First-principles data

When Bi4Cu4Se9 in Pnma is calculated with r2SCAN+rVV10, the bulk modulus K is 50 GPa. When Sc4PdAgZn2 in R-3m is calculated with DFT-r2SCAN, the mean atomic volume is 19 Å3/atom. We ran DFT-PBEsol on V$_{2}$Al in No. 69 and found that its density of states N(E) averaged over approximately E$_{F}$ ± 0.2 eV is 0.873 states/eV per atom, its mean magnitude of the group velocity on the Fermi surface is 2.961 10⁵ m/s, its G$_{Hill}$ is 71.64 GPa, its VRH Young's modulus is 187.7 GPa, its energy relative to the I4/mmm phase is 44.97 meV per atom and its Poisson's ratio ν$_{H}$ in the Hill approximation is 0.310. We ran DFT-HSE06 on LaPdP in No. 194 and found that its calculated bandgap is 0.0 eV. We ran DFT-HSE06 on C$_{10}$H$_{8}$Dy$_{2}$N$_{4}$O$_{14}$S in No. 15 (remark: 4f levels left out) and found that its calculated bandgap is 4.5 eV. We ran r2SCAN+rVV10 on C8H20Cu3N2O14P4 in P-1 and found that its hole effective mass m$_{h}$* at 2° from the (001) normal is 4.6 m_0 and its effective mass of holes in the b direction is 10 m_0. We ran WC on scheelite LaNbO$_{4}$ ((001) in-plane biaxial strain of -0.8%) and found that its calculated direct gap E$_{g}$,dir is 4.108 eV. When LaNbO4 (C2/c) is measured, the optical gap is 4.35 eV (from a fit that allows for excitons, at an unstated temperature, by diffuse reflectance, on a powder). We ran DFT-HSE06 on a substitutional C impurity at the La site (C$_\text{La}$) in hexagonal La$_{2}$O$_{3}$ (remark: C_La can rearrange into a lower defect; another spin is within 0.1 eV) and found that its net magnetic moment of the defect with charge +4 is 3 μB. We ran DFT-HSE06 on LaAl2C2 in P-3m1 and found that its density of states N(E) averaged over approximately E$_{F}$ ± 0.2 eV is 0.205 states/eV per atom, its G$_{Hill}$ is 122.4 GPa, its VRH Young's modulus is 286.9 GPa, its elastic constant C$_{11}$ is 290.5 GPa, its elastic constant C$_{12}$ is 54.11 GPa and its elastic constant C$_{13}$ is 82.39 GPa. When KNb(PO4)2 in C2/c is calculated with DFT-r2SCAN, the valence-band separation E$_{v1}$ − E$_{v2}$ is 0.00 eV. When Ag$_{2}$CdGeO$_{4}$ in No. 82 is calculated with DFT-r2SCAN, the ρ$_{calc}$ is 6.93 g/cc, the decomposition energy (negative if stable) is 72 meV per atom, the atomization energy per atom is 3.77 eV per atom and the electronic density of states at the Fermi level N(E$_{F}$) is 0.02 per eV per atom. We ran DFT-r2SCAN on the B$_{2}$S$_{3}$(31$\bar{1}$) surface in No. 5 (remark: may be polar) and found that its surface energy γ is 0.2 J m-2. When MgO$_{2}$ in No. 205 (biaxially strained by -4.5% in the (001) plane, cell otherwise fixed) is calculated with DFT-r2SCAN, the lowest Γ-point phonon frequency excluding acoustic modes (imaginary reported as negative) is 215.6 1/cm. We ran r2SCAN+rVV10 on Tl$_{2}$MnSnTe$_{4}$ in No. 121 and found that its shortest Mn–Te distance is 2.77 Å, its shortest Sn–Te distance is 2.78 Å and its shortest Tl–Tl distance is 3.53 Å. We ran r2SCAN+rVV10 on Sc$_{2}$GeBr$_{2}$ in No. 166 (at a temperature of 300 K) and found that its a-axis κ$_{ph}$ within one 100 nm crystallite is 6.3 W m-1 K-1, its intragranular κ$_{lat}$ along the b axis (grain size 100 nm) is 6.3 W m-1 K-1 and its grain-interior phonon thermal conductivity parallel to c at 100 nm grain size is 0.58 W m-1 K-1. We ran rVV10 on a 2D sheet of Hf$_{5}$S$_{5}$Se$_{3}$Te$_{2}$ in No. 8 (2-layer slab) and found that its cleavage energy is 0.4 J m-2. When Fe$_{5}$Pt$_{6}$Zn in No. 12 is calculated with DFT-r2SCAN, the net magnetic moment μ is 1.5 μB per atom. When α-PdBi$_{2}$ in No. 12 is calculated with DFT-r2SCAN, the DOS at E$_{F}$ with SOC is 0.38 per eV per atom. We ran r2SCAN+rVV10 on Cs$_{3}$ScPu$_{2}$Te$_{6}$ in No. 12 and found that its m$_{e}$*[100] is 7.1 m_0. We ran DFT (LDA) on Zr$_{3}$NiO in No. 63 (biaxially strained by +2% in the (001) plane, cell otherwise fixed) and found that its calculated bandgap is 0.0 eV. When NbPdPt in No. 63 is calculated with DFT-r2SCAN, the Nb 4d projected DOS at the Fermi level (states/eV per Nb atom) is 0.75, the Pd 4d projected DOS at the Fermi level (states/eV per Pd atom) is 0.22 and the Pt 5d projected DOS at the Fermi level (states/eV per Pt atom) is 0.21. When Sc$_{4}$AlC$_{2}$Sb in No. 187 is calculated with DFT-PBEsol (remark: without LO-TO splitting), the ω$_{max}$(Γ) is 541 1/cm. We ran DFT-r2SCAN on NbNiPd in Pmmn and found that its Nb 4d projected DOS at the Fermi level (states/eV per Nb atom) is 0.90, its Ni 3d projected DOS at the Fermi level (states/eV per Ni atom) is 0.48 and its Pd 4d projected DOS at the Fermi level (states/eV per Pd atom) is 0.24. When PF$_{3}$ in No. 40 (at a pressure of 4 GPa) is calculated with G0W0+BSE, the ground-state direct-exciton binding energy is 2.214 eV, the spectral position of the lowest-energy bright exciton is 7.740 eV and the index of refraction at 589 nm (excitons included) is 1.507.